{"compound": "Fe2Co2N", "space_group": "P4/mmm", "system": "-1.6% biaxial strain in the (001) plane", "method": "r2SCAN", "magnetization M [Bohr magnetons per atom]": 1.74}
{"compound": "9R Li", "space_group": "R-3m", "method": "LDA", "electronic density of states near the Fermi level (within about 0.4 eV) [states/eV per atom]": 0.478}
{"compound": "LuTeI", "space_group": "Pmmn", "method": "derived from a calculation of effective masses (r2SCAN on HSE06+D3's structure, without spin-orbit coupling)", "r²SCAN mean in-plane hole mass [m₀]": 0.32}
{"compound": "Zr3TiS8", "space_group": "Amm2", "method": "PBEsol", "mean atomic volume [Å3/atom]": 19.4}
{"compound": "ScTiFe₄Si₄", "space_group": "Pmc2₁", "system": "transition: Néel", "method": "r2SCAN linear response, Monte Carlo", "T_N (linear response) [K]": 738}
{"compound": "Ca₃MgPt₂", "space_group": "P2₁/m", "method": "r2SCAN+rVV10", "hyperbolic bandwidth [eV]": 0.00, "chroma C*": 19, "L* value": 83, "red–green coordinate a*": -6, "colour coordinate b*": 18, "lowest principal plasma energy [eV]": 2.50}
{"compound": "Mg₃Al₂O₆", "space_group": "R3m", "system": "+1.6% biaxial strain in the (0001) plane, other dimensions held", "method": "PBE+D3", "calculated band gap [eV]": 3.45}
{"compound": "Ti₂NbGeC₂", "space_group": "P6₃/mmc", "method": "PBEsol", "mean atomic volume [Å3/atom]": 12.4}
{"compound": "wurtzite ZnS", "system": "-2% uniaxial strain along [0001]", "method": "vdW-DF", "m_e* [m₀]": 0.17, "lab value": "unstrained ZnS (P63mc): electron mass 0.28 m_e (experimental value quoted from Madelung's 1992 compilation)"}
{"compound": "MoNb₂N₃", "space_group": "P6̄m2", "method": "PBEsol", "ρλ along the c-axis [10⁻¹⁶ Ω m²]": 15.43}
{"compound": "SrBeSiO₄", "space_group": "I4̄", "method": "r2SCAN+rVV10", "formation enthalpy [eV/atom]": -3.23}
{"compound": "V₂N", "space_group": "Pnnm", "method": "r2SCAN", "mean atomic volume [Å3/atom]": 10.3}
{"compound": "M-type LuTaO₄", "method": "HSE06", "calculated minimum direct band gap [eV]": 5.91, "D_calc [g/cc]": 9.78, "lab value": "LuTaO4 (phase not stated): density 9.75 g/cm³"}
{"compound": "Mo₂ReO₆", "space_group": "P4₂/mnm", "system": "no spin", "method": "r2SCAN", "formation enthalpy [eV/atom]": -1.87}
{"compound": "MgNiP", "space_group": "F-43m", "method": "LDA", "electronic density of states near the Fermi level (within about 0.2 eV) [states/eV per atom]": 0.497, "Fermi velocity averaged over the Fermi surface [10⁵ m/s]": 5.822, "Voigt–Reuss–Hill shear modulus [GPa]": 45.76, "Young's modulus (Voigt–Reuss–Hill average) [GPa]": 122.5, "elastic stiffness constant C11 [GPa]": 193.4, "elastic stiffness constant C12 [GPa]": 92.93}
{"compound": "Ba₃ZrTi₂O₉", "space_group": "Cmm2", "system": "+0.8% biaxial strain in the (100) plane", "method": "r2SCAN", "energy relative to the unstrained structure [meV/atom]": 1.361, "half-trace of the in-plane stress tensor (compression negative) [GPa]": 2.231}
{"compound": "ZrPI", "system": "neutral Zr vacancy in a sheet, 36-atom cell", "method": "PBE0@PBE", "calculated energy gap between occupied and unoccupied states [eV]": 1.367}
{"compound": "Li₂Cl₃", "space_group": "C2/m", "method": "r2SCAN", "mean atomic volume [Å3/atom]": 19.1}
{"compound": "CaMg₂Cu₂", "space_group": "I4/mmm", "method": "BEEF-vdW", "magnetization M [Bohr magnetons per atom]": 0.00}
{"compound": "Rb₂BiTaO₆", "space_group": "Fm3̄m", "method": "r2SCAN", "D_calc [g/cc]": 7.82, "decomposition energy (negative if stable) [meV/atom]": 50, "cohesive energy per atom [eV/atom]": 4.89}
{"compound": "ordered Ga₀.₂₅Al₀.₇₅As", "space_group": "I4̄2m", "method": "PET-OMat-S (machine-learned potential)", "mean atomic volume [Å3/atom]": 23.6}
{"compound": "zinc-blende ZnSe", "space_group": "F-43m", "system": "+2.4% biaxial strain in the (001) plane", "method": "PBE", "remark": "doubtful", "half-trace of the in-plane stress tensor (compression negative) [GPa]": 1.716}
{"compound": "RbBaAlF₆", "space_group": "F4̄3m", "method": "r2SCAN", "magnetization M [Bohr magnetons per atom]": 0.00}
{"compound": "rhombohedral GeTe", "system": "-3% biaxial strain in the (0001) plane", "method": "HSE06", "remark": "doubtful: so small a gap may close between the k-points", "calculated band gap [eV]": 0.04, "lab value": "unstrained GeTe (R3m): optical gap 0.8 eV (crystalline, approximate absorption edge, probably Burstein-shifted above the true gap)"}